AlAc3S6 in Cmc21, orthorhombic was studied in r2SCAN (remark: without LO-TO splitting), where its top zone-centre optical mode equals 435 cm-1.

rock-salt HfN in Fm-3m (at 3 GPa) was studied in PET-OMAD-S (machine-learned potential) (remark: without LO-TO splitting), where its top zone-centre optical mode equals 523 cm-1.

Within PBEsol, LiKSe in P4/nmm, tetragonal (remark: without LO-TO splitting) is found to have a top zone-centre optical mode of 370 cm-1.

Within MACE-MPA-0 (machine-learned potential), L12 TaCo3 in Pm-3m (remark: without LO-TO splitting) is found to have a top zone-centre optical mode of 231 cm-1.

Within PBEsol, B1 LiF (+3% uniaxial strain parallel to [001]) (remark: without LO-TO splitting) is found to have a top zone-centre optical mode of 338 cm-1. Experimentally, unstrained LiF (Fm-3m) has a highest zone-centre phonon of 305.2 cm⁻¹.

Within MACE-MPA-0 (machine-learned potential), TaNbP2 in P4/mmm (remark: without LO-TO splitting) is found to have a top zone-centre optical mode of 280 cm-1.

Within r2SCAN, AlScO3 in R-3, rhombohedral (remark: without LO-TO splitting) is found to have a top zone-centre optical mode of 709 cm-1.

Within PBEsol, NaCsS in P4/nmm, tetragonal (external pressure of 1 GPa) (remark: without LO-TO splitting) is found to have a top zone-centre optical mode of 225 cm-1.

Within PBEsol, B2 LuAu in Pm-3m (remark: without LO-TO splitting) is found to have a top zone-centre optical mode of 90 cm-1.

defect chalcopyrite Ga2ZnSe4 in I-4, tetragonal was studied in PBEsol (remark: without LO-TO splitting), where its top zone-centre optical mode equals 254 cm-1. Experimentally, Ga2ZnSe4 (I-4) has a highest zone-centre phonon of 259 cm⁻¹ (room-temperature Raman).

Within PET-OMat-S (machine-learned potential), SrSi2 in P-3m1, trigonal (remark: without LO-TO splitting) is found to have a top zone-centre optical mode of 412 cm-1.

Within PET-OMAD-S (machine-learned potential), ordered Hf0.5Zr0.5N in P-6m2, hexagonal (remark: without LO-TO splitting) is found to have a top zone-centre optical mode of 636 cm-1.

rock-salt VC in Fm-3m was studied in PBEsol (remark: without LO-TO splitting), where its top zone-centre optical mode equals 571 cm-1.

MoLi2O4 in I-4, tetragonal was studied in r2SCAN (remark: without LO-TO splitting), where its top zone-centre optical mode equals 909 cm-1.

Within MACE-MPA-0 (machine-learned potential), SnCdMg2O4 in P4mm, tetragonal (remark: without LO-TO splitting) is found to have a top zone-centre optical mode of 598 cm-1.

W2Be3Ca3O12 in Ia-3d, cubic was studied in r2SCAN (remark: without LO-TO splitting), where its top zone-centre optical mode equals 893 cm-1.

Within MACE-MPA-0 (machine-learned potential), Lu in P63/mmc, hexagonal (remark: without LO-TO splitting) is found to have a top zone-centre optical mode of 71 cm-1.

Within PBEsol, InCu2Hf in Fm-3m, cubic (remark: without LO-TO splitting) is found to have a top zone-centre optical mode of 175 cm-1.

Within r2SCAN+rVV10, W(BO3)2 in P-3 (remark: without LO-TO splitting) is found to have a top zone-centre optical mode of 1216 cm-1.

NiTiSb in F-43m, cubic was studied in PBEsol (remark: without LO-TO splitting), where its top zone-centre optical mode equals 227 cm-1.

Within PBEsol, 2H-LiNbS2 in P63/mmc (at 6 GPa) (remark: without LO-TO splitting) is found to have a top zone-centre optical mode of 512 cm-1.

wurtzite ZnS in P63mc (+2.25% biaxial strain in the (0001) plane, other dimensions held) was studied in PBEsol (remark: without LO-TO splitting), where its top zone-centre optical mode equals 323 cm-1. Experimentally, unstrained ZnS (F-43m) has a highest zone-centre phonon of 277 cm⁻¹ (Raman scattering at room temperature).

TaKO3 in Pm-3m, cubic (-1.2% (001) biaxial strain) was studied in PBEsol (remark: without LO-TO splitting), where its top zone-centre optical mode equals 577 cm-1. Experiment gives unstrained TaKO3 (Pm-3m) a highest zone-centre phonon of 546 cm⁻¹ (single crystal, 300 K, hyper-Raman scattering).

Within PBEsol, InBPSb in R3m, rhombohedral (remark: without LO-TO splitting) is found to have a top zone-centre optical mode of 681 cm-1.

GaCaSiH in P3m1, trigonal (-3% (0001) biaxial strain) was studied in MACE-MPA-0 (machine-learned potential) (remark: without LO-TO splitting), where its top zone-centre optical mode equals 1168 cm-1.

Within optB88-vdW, NiAs-type SnPt in P63/mmc, hexagonal (external pressure of 6 GPa) (remark: without LO-TO splitting) is found to have a top zone-centre optical mode of 187 cm-1.

CuPb2S3 in P-6, hexagonal was studied in PET-OMat-S (machine-learned potential) (remark: without LO-TO splitting), where its top zone-centre optical mode equals 298 cm-1.

Within MACE-MPA-0 (machine-learned potential), AlB2-type NbB2 in P6/mmm (remark: without LO-TO splitting) is found to have a top zone-centre optical mode of 758 cm-1.

Within r2SCAN+rVV10, NbKB2O6 in Cc, monoclinic (remark: without LO-TO splitting) is found to have a top zone-centre optical mode of 1425 cm-1.

Within PBEsol, WVCO in R3m, rhombohedral (remark: without LO-TO splitting) is found to have a top zone-centre optical mode of 785 cm-1.

Cu2LiSi in Fm-3m, cubic was studied in PBEsol (remark: without LO-TO splitting), where its top zone-centre optical mode equals 447 cm-1.

rocksalt NaCl (+1.5% biaxial (001) strain at constant perpendicular cell length) was studied in optB88-vdW (remark: without LO-TO splitting), where its top zone-centre optical mode equals 180 cm-1. When NaCl (Fm-3m) is measured, the highest zone-centre phonon is 164 cm⁻¹ (film, far-infrared transmission).